First-principles data

| Compound | Space group | Case | Theory | Remark | Result | experimental value |
|---|---|---|---|---|---|---|
| BaAsS3 | P21/c | - | r2SCAN+rVV10 | - | conduction-band effective mass 25° off the bc-plane normal 1.2 mₑ; electron effective mass along b 5.1 mₑ; conduction-band effective mass at 5° from [10−1] 11 mₑ | - |
| CsB9H14 | P-1 | - | r²SCAN | - | average volume per atom 10.1 Å3/atom | volume = 10.08 Å³/atom (diffraction) |
| IrCuIn4 | P4/mmm | - | GGA-PBEsol | without LO-TO splitting | highest-frequency Γ mode without LO–TO splitting 175 1/cm | - |
| NiP4O11 | P-1 | - | r2SCAN+U and HSE06 | - | centre of the most intense infrared absorption band 1068 1/cm; IR intensity of the most intense mode 1328 km/mol; total infrared absorption intensity 12163 km/mol; maximum polar-mode LO frequency ωLO 1382 1/cm | - |
| C14H19N | P-1 | - | r2SCAN+rVV10 shifted to the HSE06 gap | - | refractive index at 589 nm in a direction 41° from the b axis 1.62; principal refractive index at 589 nm (39° from a) 1.78; refractive index at 589 nm at 31° to the c axis 1.81 | - |
| zinc-blende CuCl | F-43m | - | r²SCAN | without LO-TO splitting | highest-frequency Γ mode without LO–TO splitting 156 1/cm | highest zone-centre phonon = 166 cm⁻¹ (4.2 K, inelastic neutron scattering) |
| NaLa2IrO6 | P21/c | (001) surface, ending in 0.5 O (out of 2 O) over LaO, LaO, 2 O, NaIr, 2 O, LaO, LaO, 2 O and NaIr, from the bulk band edges | HSE | - | surface electron affinity (EA) 3.61 eV | - |
| ZnCoF4 | P21/c | - | r2SCAN+U | - | mean vibrational wavenumber of the Zn sublattice 191 1/cm; mean vibrational wavenumber of the Co sublattice 221 1/cm; mean vibrational wavenumber of the F sublattice 292 1/cm | - |
| Cs2NbF4 | I4/mmm | - | r²SCAN | - | average volume per atom 20.0 Å3/atom | - |
| Ge0.738Si0.262O2 | P42/mnm | random alloy | r²SCAN | - | heat of mixing 17.0 meV/atom; interaction parameter of mixing Ω_mix 0.264 eV per shared site; crystallographic density Dx 5.78 g/cm^3; excess volume relative to Vegard's law 0.1 % | - |
| Ta3NbFe4Co4Ga4 | P-43m | -1.5% biaxial strain in the (111) plane | GGA-PBEsol | - | lattice constant a 5.826 Å; crystallographic density Dx 11.54 g/cm^3; mean nearest-neighbour (NN) spacing 2.505 Å; shortest Ga–neighbor distance in the first coordination shell 2.501 Å; maximum first-shell Ga–neighbour separation r_max 2.580 Å; (111) out-of-plane strain 1.224 % | - |
| SmAuAl | Pnma | - | r²SCAN | - | Tc for a Coulomb pseudopotential of 0.10 with 4f moments neglected 1.7 K; Tc for a Coulomb pseudopotential of 0.16 with 4f moments neglected 0.56 K | - |
| NbVO4 | C2/m | - | r2SCAN+U | - | stiffness matrix element C11 273 GPa; stiffness matrix element C12 137 GPa; stiffness matrix element C13 108 GPa; stiffness matrix element C22 352 GPa; stiffness matrix element C23 97.7 GPa; stiffness matrix element C33 300 GPa | - |
| C10H12Cl4CoN2 | P-1 | - | HSE | - | calculated bandgap 3.65 eV | - |
| CaFeRuP2 | I-4m2 | - | r²SCAN | - | stiffness matrix element C11 289 GPa; stiffness matrix element C12 98.9 GPa; stiffness matrix element C13 47.6 GPa; stiffness matrix element C33 85.3 GPa; stiffness matrix element C44 74.6 GPa; stiffness matrix element C66 133 GPa | - |
| Hf3TaV8 | P3m1 | - | r²SCAN | - | principal EFG component Vzz at the Ta site -0.91 ×10²¹ V/m²; Ta-site field-gradient asymmetry parameter 0.00; absolute value of eQV_zz/h at the tantalum nucleus 69.5 MHz; position of the highest-frequency peak in the tantalum NQR spectrum 14.9 MHz | - |